## Ca3Pt7Au2 (R-3m, no. 166)
r2SCAN results
remark: metallic, and in good metals electrons carry most of the heat
B/G: 2.83
longitudinal elastic wave velocity (vl): 4.01 km s⁻¹
transverse sound velocity: 1.97 km s⁻¹
Debye velocity: 2.21 km s⁻¹
Debye temperature: 247 K
minimum lattice thermal conductivity κ_min: 0.62 W/mK

## zero-dimensional perovskite Cs4PbBr6
r2SCAN+rVV10 results
remark: without LO-TO splitting
ω_max(Γ): 126 cm⁻¹
experimental value: Cs4PbBr6 (R-3c): highest zone-centre phonon 126 cm⁻¹ (film, Raman spectroscopy)

## AgSnIrS3 (Cmcm, no. 63)
r2SCAN results
ε1 at 633 nm: 13
imaginary part of the dielectric function at 633 nm: 6.9

## La4IrTe2S (P2/m)
r2SCAN+rVV10 results
La 5d PDOS per atom integrated over occupied states: 2.1
occupied La 5d band centre relative to EF: -2.79 eV
La 4f PDOS per atom integrated over occupied states: 0.2
occupied La 4f band centre relative to EF: -2.38 eV
Ir 5d PDOS per atom integrated over occupied states: 8.0
occupied Ir 5d band centre relative to EF: -2.60 eV

## Rh5Sn (Cmmm, no. 65)
PBEsol results
remark: without LO-TO splitting
ω_max(Γ): 231 cm⁻¹

## RbSb2(PO4)(SO4)2 (P-1, no. 2)
r2SCAN results
convex hull distance ΔE_hull: 0.0 meV atom⁻¹
cohesive energy per atom: 4.49 eV/atom
ρ_calc: 3.86 g cm⁻³
E_form (SOC): -1.753 eV/atom

## Tl2CeAs2O6 (C2/m, no. 12)
HSE06 results
calculated energy band gap: 1.96 eV

## Y3Ga2 (P4/mbm)
r2SCAN results
E_f: -0.62 eV/atom